Computed values

| Crystal | Space group | Case | experiment | Functional | Enthalpy of formation [eV per atom] |
|---|---|---|---|---|---|
| In4Te3 | Pnnm | - | formation enthalpy -235.5 kJ/mol (powder, 298.15 K, bomb calorimetry of the reaction with Te to InTe) | SCAN | -0.34 |
| WYRa2O6 | R-3m | - | - | r2SCAN+U | -3.09 |
| Tl2Te | P-3m1 | - | Tl2Te (C2/c): formation enthalpy -19.2 kcal/mol (298 K) | r2SCAN+rVV10 | -0.32 |
| Ti4Ag9C3 | R-3m | - | - | r²SCAN | -0.38 |
| CuFeV4O12 | C2 | - | - | r2SCAN+U | -2.08 |
| K2CuSe2O8 | P-1 | - | - | r2SCAN+U | -1.26 |
| Pb2Li2Te3 | R-3m | - | - | HSE06+D3 | -0.74 |
| IrLaSiH | P4/nmm | - | - | r²SCAN | -1.00 |
| C26H24N6O4 | P-1 | - | - | r2SCAN+rVV10 | -0.12 |
| Fe4O3F5 | Cmcm | - | - | r2SCAN+U | -2.19 |
| ordered AlSb0.5P0.5 | P-4m2 | - | - | r²SCAN | -0.44 |
| PtSrLi4 | Pmma | - | - | r²SCAN | -0.30 |
| Co6ScSi6 | P6/mmm | - | - | r²SCAN | -0.47 |
| Nb3U | P2_1/m | without spin polarization | - | r²SCAN | 0.01 |
| CdHgO2 | R-3m | - | - | r²SCAN | -0.85 |
| In4P2AsSb | P3m1 | - | - | r²SCAN | -0.30 |